Li$_3$AsO$_4$ in Pmn2$_1$, at 300 K by r2SCAN => phonon frequency at 50% of cumulative κ$_{lat}$ (grain size 100 nm) 107 cm⁻¹, phonon frequency at 90% of cumulative κ$_{lat}$ (grain size 100 nm) 277 cm⁻¹
ordered GeS$_{0.25}$Se$_{0.75}$ in Cmmm by TASK => calculated band-gap energy 0.17 eV [expt.: GeS0.25Se0.75 (alloy, Pnma): band gap 1.27 eV (nanostructure, diffuse reflectance)]
RhCo$_2$Pt in I$\bar{4}$m2, (100) facet, 7.4 Å film by HISS => electronic DOS in a window of about ±0.2 eV centered on the Fermi energy 0.201 states/eV per atom, spin polarization ratio near the Fermi energy -9.26 %, largest local spin magnetic moment μ$_{spin}$ 2.577 Bohr magnetons
CsPuTeO$_6$ in Imma by HSE06 => calculated smallest direct gap 2.23 eV
FeCo$_2$RhN in P4/mmm by r2SCAN => magnetization 1.61 T, spin polarization at E$_F$ -72 %
ZrTiN2 in C2/m, -3% uniaxial strain along [100] by PBEsol => electronic DOS in a window of about ±0.2 eV centered on the Fermi energy 0.379 states/eV per atom, E$_{strain}$ 11.14 meV/atom, tension-positive uniaxial stress -11.01 GPa
Ca$_5$Si$_2$N$_6$ in C2/m by HSE06 => calculated smallest direct gap 3.76 eV, calculated fundamental gap including spin–orbit effects 3.72 eV
ZnGaF$_6$ in R$\bar{3}$ by r2SCAN => onset of opposite-spin states below the top of the valence band 0.26 eV, width of the fully spin-polarized energy window above the CBM 6.27 eV